[r2SCAN+SOC] LiCaGaN2 (P21/c): valence-band spin splitting = 0.00 meV, valence-band linear Rashba/Dresselhaus spin-splitting coefficient = 0.00 eV Å, magnitude of the conduction-band spin splitting = 0.00 meV, spin-splitting parameter α of the conduction band = 0.00 eV Å
[hybrid DFT (HSE06)] CaMg3Cu3 (0001) (P63/m), 4.2 Å film: workfunction = 2.8 eV
[DFT (r2SCAN)] Cu2Sn (Fm-3m): enthalpy of formation = 0.3 eV atom⁻¹
[DFT (r2SCAN)] AgZr4S8 (F-43m): unscreened Drude plasma frequency ħω_p = 2.06 eV, lowest plasmon excitation energy = 18.85 eV, interband absorption onset energy = 0.36 eV, total solar absorptance of an opaque surface = 73 %, T_lum (film thickness 10 nm) = 56 %, absorptive part ε_2 of the interband dielectric function averaged from 800 to 2500 nm = 2.0
[r2SCAN+rVV10] FrYbCdTe3 (Cmcm): average QTAIM atomic volume of Fr = 43.8 Å³, average QTAIM atomic volume of Yb = 16.9 Å³, average QTAIM atomic volume of Cd = 22.3 Å³, average QTAIM atomic volume of Te = 47.1 Å³
[DFT (r2SCAN)] Mg4Pd15Bi (P4/mmm): Pd 4d electron count per atom (filled states) = 9.4, occupied Pd 4d band center relative to the Fermi level = -2.56 eV, Bi 6s electron count per atom (filled states) = 1.8, occupied Bi 6s band center relative to the Fermi level = -11.06 eV, Bi 6p electron count per atom (filled states) = 2.9, occupied Bi 6p band center relative to the Fermi level = -4.58 eV
[TASK] CsScS2O8 (P-3m1) (remark: doubtful): electron band mass = 1.58 m₀
[hybrid DFT (HSE06)] AuCr4Se8 (F-43m): theoretical bandgap = 0.0 eV
[DFT (r2SCAN)] Hf3O (R32): (ρλ)_max (worst transport axis) = 64.1 ×10⁻¹⁶ Ω m²
[DFT (r2SCAN)] Zn2SeS (R3m): Zn root mean square displacement (1D RMSD) at 0 K = 0.048 Å, Se root mean square displacement (1D RMSD) at 0 K = 0.041 Å, S root mean square displacement (1D RMSD) at 0 K = 0.050 Å
[DFT (r2SCAN)] HfTiCo2Cu2Al2 (P-4m2): G-modulus = 83.3 GPa, tensile modulus = 211 GPa, Poisson's ratio σ = 0.27, crystal density = 8.00 g cm⁻³, bulk modulus of elasticity = 151 GPa, Ranganathan–Ostoja-Starzewski anisotropy index = 0.56
[r2SCAN+rVV10] caesium silver bismuth chloride double perovskite (Fm-3m): atomic volume = 31 A^3/atom; vs observed: volume 31.43 Å³/atom (293 K, diffraction)